## ZrICl2 [Pmmn]
r2SCAN+rVV10 results
cell volume per atom: 31.6 A^3/atom

## α-molybdenum diboride, pressure: 4 GPa
DFT (PBEsol) results
cell volume per atom: 8.5 A^3/atom
expt.: MoB2 (P6/mmm) at ambient pressure: volume 8.27 Å³/atom (diffraction)

## Ba2KNPo [Cmcm]
r2SCAN meta-GGA results
cell volume per atom: 34.5 A^3/atom

## AlBaSiH [P3m1], -0.8% [0001] uniaxial strain
revPBE+D3(BJ) results
cell volume per atom: 20.0 A^3/atom

## Cd(IO3)2 (cadmium(II) iodate) [P21/c]
r2SCAN+D4 results
cell volume per atom: 14.8 A^3/atom
expt.: Cd(IO3)2 (P212121): volume 15.86 Å³/atom (diffraction)

## TiSrCl6 [R3]
r2SCAN+rVV10 results
cell volume per atom: 26.8 A^3/atom

## LiB3 [P6/mmm]
r2SCAN meta-GGA results
cell volume per atom: 10.4 A^3/atom

## UCuGa [P63/mmc]
r2SCAN meta-GGA results
cell volume per atom: 17.6 A^3/atom

## enargite-type copper selenophosphate
HSE06 hybrid DFT results
cell volume per atom: 20.8 A^3/atom
expt.: volume 20.45 Å³/atom (diffraction)

## TiO2 (titanium(IV) oxide) [Pnma]
MACE-MPA-0+D3(BJ) (machine-learned potential) results
cell volume per atom: 17.1 A^3/atom
expt.: TiO2 (P42/mnm): volume 10.41 Å³/atom (diffraction)

## double perovskite dicesium sodium yttrium hexachloride
PET-OMAD-S (machine-learned potential) results
cell volume per atom: 30.3 A^3/atom
expt.: volume 30.97 Å³/atom (diffraction)

## V3MoAl2N2 [P3m1]
MACE-MPA-0 (machine-learned potential) results
cell volume per atom: 11.9 A^3/atom

## ZnAu2Zr [Fm-3m]
r2SCAN meta-GGA results
cell volume per atom: 17.8 A^3/atom

## wurtzite indium mononitride, -1.6% (0001) biaxial strain
GFN1-xTB (tight binding) results
cell volume per atom: 17.1 A^3/atom
expt.: unstrained InN (P63mc): volume 15.39 Å³/atom (diffraction)

## BiCa [Fm-3m]
r2SCAN meta-GGA results
cell volume per atom: 34.5 A^3/atom

## Li3WO3F3 [I4/mmm]
r2SCAN+rVV10 results
cell volume per atom: 9.6 A^3/atom

## phi-In2Ag, -1% (001) biaxial strain
PET-MAD-S 1.6 (machine-learned potential) results
cell volume per atom: 22.3 A^3/atom
expt.: unstrained In2Ag (I4/mcm): volume 22.17 Å³/atom (diffraction)

## diamond-cubic Ge [Fd-3m], at 4.5 GPa
GFN1-xTB (tight binding) results
cell volume per atom: 23.1 A^3/atom
expt.: Ge (Fd-3m) at ambient pressure: volume 22.63 Å³/atom (diffraction)

## MgAl3Te4I [P-3m1]
r2SCAN+rVV10 results
cell volume per atom: 31.7 A^3/atom

## CaC2-type barium dioxide, pressure: 5 GPa
DFT (PBEsol) results
cell volume per atom: 15.2 A^3/atom
expt.: BaO2 (I4/mmm) at ambient pressure: volume 16.33 Å³/atom (diffraction)

## ZrGeSb [P4/nmm]
PET-OMat-S (machine-learned potential) results
cell volume per atom: 21.4 A^3/atom

## Pb2C2O4Cl2 [C2/m]
r2SCAN+rVV10 results
cell volume per atom: 16.1 A^3/atom

## Cd3MnTe4 [I-42m]
r2SCAN+rVV10 results
cell volume per atom: 33.7 A^3/atom

## C15 Pt2Na
r2SCAN meta-GGA results
cell volume per atom: 17.6 A^3/atom
expt.: volume 17.45 Å³/atom (diffraction)